BeMgTe2 in P3
functional: PET-MAD, harmonic, on a structure that the potential relaxed and DFT didn't
first phononic band gap edge ratio from a machine-learned interatomic potential (upper/lower, 1 when there is no gap): 1.18
ZPE (MLIP): 39.4 meV/atom
MLIP vibrational entropy S_vib at 298 K: 131.6 J/(mol K)

B20 manganese monosilicide (MnSi), ε_[001] = +1%, uniaxial
functional: PBEsol+DMFT
Sommerfeld constant: 11.068 mJ/(mol K²)
measured: unstrained MnSi (B20, P213): Sommerfeld coefficient 36 mJ/(mol K²) (helical magnetic state)

2H-NbS2 in P63/mmc, +1.5% biaxial strain in the (0001) plane
functional: PBEsol+DMFT
Sommerfeld constant: 8.709 mJ/(mol K²)
measured: NbS2 (P63/mmc): Sommerfeld coefficient 18.39 mJ/(mol K²) (below 10 K, from the heat capacity, on a polycrystal)

Cu3Co in Pmmm
functional: PBEsol+DMFT
Sommerfeld constant: 39.544 mJ/(mol K²)

Zn5Pt3Ba2 in Ibam
functional: r2SCAN
distance to the convex hull: 44 meV/atom
crystal binding energy relative to isolated atoms: 3.44 eV per atom
D(E_F): 0.37 per eV per atom
unenhanced Sommerfeld coefficient γ: 8.7 mJ/(mol K²)
crystal density: 9.37 g/cc
ΔE_f with SOC: -0.567 eV per atom

ZnPd2Hf in Fm-3m
functional: r2SCAN
distance to the convex hull: 21 meV/atom
crystal binding energy relative to isolated atoms: 4.69 eV per atom
D(E_F): 0.49 per eV per atom
unenhanced Sommerfeld coefficient γ: 4.68 mJ/(mol K²)
crystal density: 11.84 g/cc
ΔE_f with SOC: -0.679 eV per atom

RbMgCO3F in P-62m
functional: r2SCAN
phonon entropy at 50 K: 18.9 J/(mol K)
phonon entropy at 100 K: 54.6 J/(mol K)
phonon entropy at 200 K: 114.8 J/(mol K)
phonon entropy at 298 K: 160.3 J/(mol K)
phonon entropy at 600 K: 256.2 J/(mol K)
phonon entropy at 1000 K: 337.4 J/(mol K)

MoVNb3 in C2/m
functional: r2SCAN
distance to the convex hull: 40 meV/atom
crystal binding energy relative to isolated atoms: 5.96 eV per atom
D(E_F): 0.91 per eV per atom
unenhanced Sommerfeld coefficient γ: 10.80 mJ/(mol K²)
crystal density: 8.43 g/cc

Re2Yb3O10 in C2/m
functional: r2SCAN
distance to the convex hull: 61 meV/atom
crystal binding energy relative to isolated atoms: 5.89 eV per atom
D(E_F): 0.94 per eV per atom
unenhanced Sommerfeld coefficient γ: 33.3 mJ/(mol K²)
crystal density: 9.68 g/cc
ΔE_f with SOC: -2.588 eV per atom

BeTe (beryllium telluride) in R-3m
functional: r2SCAN+rVV10
phonon entropy at 50 K: 8.6 J/(mol K)
phonon entropy at 100 K: 21.6 J/(mol K)
phonon entropy at 200 K: 42.2 J/(mol K)
phonon entropy at 298 K: 58.0 J/(mol K)
phonon entropy at 600 K: 89.8 J/(mol K)
phonon entropy at 1000 K: 114.6 J/(mol K)

AuPd3Zr8 in P4/mmm
functional: r2SCAN
distance to the convex hull: 2 meV/atom
crystal binding energy relative to isolated atoms: 5.59 eV per atom
D(E_F): 0.58 per eV per atom
unenhanced Sommerfeld coefficient γ: 16.3 mJ/(mol K²)
crystal density: 8.49 g/cc
ΔE_f with SOC: -0.485 eV per atom

VPuCsS4 in P21/m
functional: r2SCAN+rVV10
distance to the convex hull: 57 meV/atom
crystal binding energy relative to isolated atoms: 4.68 eV per atom
D(E_F): 0.32 per eV per atom
unenhanced Sommerfeld coefficient γ: 5.25 mJ/(mol K²)
crystal density: 4.88 g/cc
ΔE_f with SOC: -1.565 eV per atom

Al2ZnSe2S2 in C2
functional: r2SCAN
molar heat capacity at constant volume at 50 K: 39.9 J/(mol K)
molar heat capacity at constant volume at 100 K: 86.1 J/(mol K)
molar heat capacity at constant volume at 200 K: 135.1 J/(mol K)
molar heat capacity at constant volume at 298 K: 154.0 J/(mol K)
molar heat capacity at constant volume at 600 K: 168.7 J/(mol K)
molar heat capacity at constant volume at 1000 K: 172.2 J/(mol K)

ZnIr6Fe2 in P42/mnm
functional: r2SCAN
distance to the convex hull: 95 meV/atom
crystal binding energy relative to isolated atoms: 6.02 eV per atom
D(E_F): 0.84 per eV per atom
unenhanced Sommerfeld coefficient γ: 17.91 mJ/(mol K²)
crystal density: 17.79 g/cc
ΔE_f with SOC: -0.073 eV per atom

maricite-type sodium iron phosphate (NaFePO4)
functional: r2SCAN+U
molar heat capacity at constant volume at 50 K: 19.6 J/(mol K)
molar heat capacity at constant volume at 100 K: 56.7 J/(mol K)
molar heat capacity at constant volume at 200 K: 99.4 J/(mol K)
molar heat capacity at constant volume at 298 K: 123.2 J/(mol K)
molar heat capacity at constant volume at 600 K: 154.7 J/(mol K)
molar heat capacity at constant volume at 1000 K: 166.6 J/(mol K)

Ti3ZnN2 in P63/mmc
functional: r2SCAN, harmonic, at constant volume
harmonic vibrational heat capacity at 298 K calculated with r2SCAN: 117.6 J/(mol K)